Simulation summary

HSE06 predicts that cesium potassium palladium hydride (CsKPdH₄) [#119] has a calculated min. direct gap of 3.722 eV.

LDA predicts that ordered AgZnAl₀.₅Ga₀.₅Se₃ [#1] (-4.5% uniaxial strain along [010]) has a calculated min. direct gap of 0.265 eV.

HSE06 gives Pb₂F₂ClBr [#99] a calculated min. direct gap of 4.066 eV.

sX-LDA predicts that silver gold aluminum oxide (AgAuAl₂O₄) [#187] (at 2.5 GPa) has a calculated min. direct gap of 3.397 eV.

WC gives SrCF [#12] a calculated min. direct gap of 3.549 eV.

HSE06 gives thallium gold iodide (TlAuI₂) [#12] (+1% uniaxial strain along [001]) a calculated min. direct gap of 2.913 eV.

HSE06 predicts that ordered Cd₀.₂₅Zn₀.₇₅Te [#160] has a calculated min. direct gap of 1.933 eV.

r2SCAN0 predicts that Ge₅Si [#156] (remark: doubtful: the run may have ended in a false, metastable or unconverged electronic or spin state) has a calculated min. direct gap of 1.891 eV.

HSE06 predicts that CaMgPH [#166] (+2% biaxial strain in the (0001) plane) has a calculated min. direct gap of 3.137 eV, a directional harmonic mean hole mass ⟨1/m_h*⟩⁻¹ of 0.433 m₀, an E_strained − E_unstrained of 5.682 meV atom⁻¹ and a mean in-plane normal stress in the tension-positive convention of 2.478 GPa.

HSE06 predicts that CaBiBO₄ [#12] has a calculated min. direct gap of 4.783 eV.

r2SCAN predicts that strontium zinc oxide (SrZnO₂) [#166] has a calculated min. direct gap of 3.351 eV. As measured, SrZnO2 (Pnma) has a band gap of 3.95 eV (nanostructure, optical absorption edge).

r2SCAN gives ordered Mg₀.₅Cd₀.₂₅Zn₀.₂₅O [#115] (at 4 GPa) a calculated min. direct gap of 1.873 eV.

HSE06 gives potassium silver niobium oxide (K₂AgNbO₄) [#82] a calculated min. direct gap of 4.411 eV.

HSE06 predicts that zinc titanium tin oxide (Zn₂TiSnO₆) [#146] has a calculated min. direct gap of 4.736 eV.

PBEsol gives ordered Hf₀.₅Zr₀.₅O₂ [#88] (+0.5% biaxial strain in the (001) plane) a calculated min. direct gap of 4.222 eV.

AM05 gives silver yttrium sulfide (AgYS₂) [#141] a calculated min. direct gap of 2.242 eV.

RS-DDH gives C₆H₁₀S₆ [#5] (at 6 GPa) a calculated min. direct gap of 2.784 eV.

r2SCAN+D3(BJ) predicts that ordered Ga₀.₂Al₀.₈Sb [#160] has a calculated min. direct gap of 1.058 eV. Experimentally, Ga0.2Al0.8Sb (alloy, F-43m) has a band gap of 1.49 eV (300 K, cast ingot, p-type 8.6e17 to 2.8e18 cm-3, optical).

HSE06 gives magnesium selenide (MgSe₂) [#166] a calculated min. direct gap of 0.962 eV.

HISS gives Cd₃GeI₈ [#166] (+1% biaxial strain in the (0001) plane, other dimensions held) a calculated min. direct gap of 3.528 eV.

vdW-DF3-opt2 predicts that RbAgH₂I₄ [#23] has a calculated min. direct gap of 2.810 eV.

GW (G₀W₀@r2SCAN) gives ordered In₀.₈Al₀.₂As₀.₈Sb₀.₂ [#160] (+1.5% shear strain between [1-100] and [11-20]) (remark: doubtful: the result may have an error that comes from the set-up or the analysis) a calculated min. direct gap of 0.526 eV.

PBEsol predicts that Cd₃Te₂Cl₂ [#199] (on the lattice of Hg3Te2Cl2) has a calculated min. direct gap of 1.675 eV.

TPSS gives CdGeN2 [I-42d] a calculated min. direct gap of 0.814 eV.